First-principles data

With r2SCAN+rVV10, we obtain for K3Y3SnS8 (space group R-3m) a zz component of the K electric-field-gradient tensor in its principal axis system of -2.15 ×10²¹ V/m², an EFG asymmetry parameter η at the K site of 0.25, a K quadrupolar coupling constant CQ (absolute value) of 3.13 MHz, a position of the highest-frequency peak in the potassium NQR spectrum of 1.58 MHz, a zz component of the Y electric-field-gradient tensor in its principal axis system of 3.47 ×10²¹ V/m² and an EFG asymmetry parameter η at the Y site of 0.06.

With r²SCAN, we obtain for Zr2NbPt9 (space group P4/mmm) a zz component of the Zr electric-field-gradient tensor in its principal axis system of -0.11 ×10²¹ V/m², an EFG asymmetry parameter η at the Zr site of 0.00, a Zr quadrupolar coupling constant CQ (absolute value) of 0.477 MHz, a position of the highest-frequency peak in the zirconium NQR spectrum of 0.143 MHz, a zz component of the Nb electric-field-gradient tensor in its principal axis system of 2.39 ×10²¹ V/m² and an EFG asymmetry parameter η at the Nb site of 0.00.

With r²SCAN, we obtain for CuAl2 (copper dialuminide) (space group I4/mmm) a zz component of the Cu electric-field-gradient tensor in its principal axis system of 0.53 ×10²¹ V/m², an EFG asymmetry parameter η at the Cu site of 0.00, a Cu quadrupolar coupling constant CQ (absolute value) of 2.80 MHz, a position of the highest-frequency peak in the copper NQR spectrum of 1.40 MHz, a zz component of the Al electric-field-gradient tensor in its principal axis system of 0.25 ×10²¹ V/m² and an EFG asymmetry parameter η at the Al site of 0.00. Experiment gives CuAl2 (I4/mcm) a field gradient asymmetry of 0.413 (for Al, at room temperature, by nuclear magnetic resonance, on a polycrystal).

With r²SCAN, we obtain for ordered Ba0.5Sr0.5Au2 (space group P6/mmm) a zz component of the Ba electric-field-gradient tensor in its principal axis system of -2.32 ×10²¹ V/m², an EFG asymmetry parameter η at the Ba site of 0.00, a Ba quadrupolar coupling constant CQ (absolute value) of 13.3 MHz, a position of the highest-frequency peak in the barium NQR spectrum of 6.63 MHz, a zz component of the Sr electric-field-gradient tensor in its principal axis system of 0.96 ×10²¹ V/m² and an EFG asymmetry parameter η at the Sr site of 0.00.

With r²SCAN, we obtain for Ni4Rh2Pt3 (space group C2/m) a zz component of the Rh electric-field-gradient tensor in its principal axis system of -0.56 ×10²¹ V/m².

Calculations on La2YP3 (space group I4/mmm) with r2SCAN+rVV10 yield a zz component of the La electric-field-gradient tensor in its principal axis system of 2.05 ×10²¹ V/m², an EFG asymmetry parameter η at the La site of 0.00, a La quadrupolar coupling constant CQ (absolute value) of 10.2 MHz, a position of the highest-frequency peak in the lanthanum NQR spectrum of 2.19 MHz, a zz component of the Y electric-field-gradient tensor in its principal axis system of -3.49 ×10²¹ V/m² and an EFG asymmetry parameter η at the Y site of 0.00.

Calculations on YAg2Ga2 (space group P4/nmm) with r²SCAN yield a zz component of the Y electric-field-gradient tensor in its principal axis system of 3.88 ×10²¹ V/m² and an EFG asymmetry parameter η at the Y site of 0.00.

With r²SCAN, we obtain for NaAgCdF4 (space group Imma) a zz component of the Na electric-field-gradient tensor in its principal axis system of 0.82 ×10²¹ V/m², an EFG asymmetry parameter η at the Na site of 0.40, a Na quadrupolar coupling constant CQ (absolute value) of 2.05 MHz, a position of the highest-frequency peak in the sodium NQR spectrum of 1.05 MHz, a zz component of the Ag electric-field-gradient tensor in its principal axis system of -3.94 ×10²¹ V/m² and an EFG asymmetry parameter η at the Ag site of 0.95.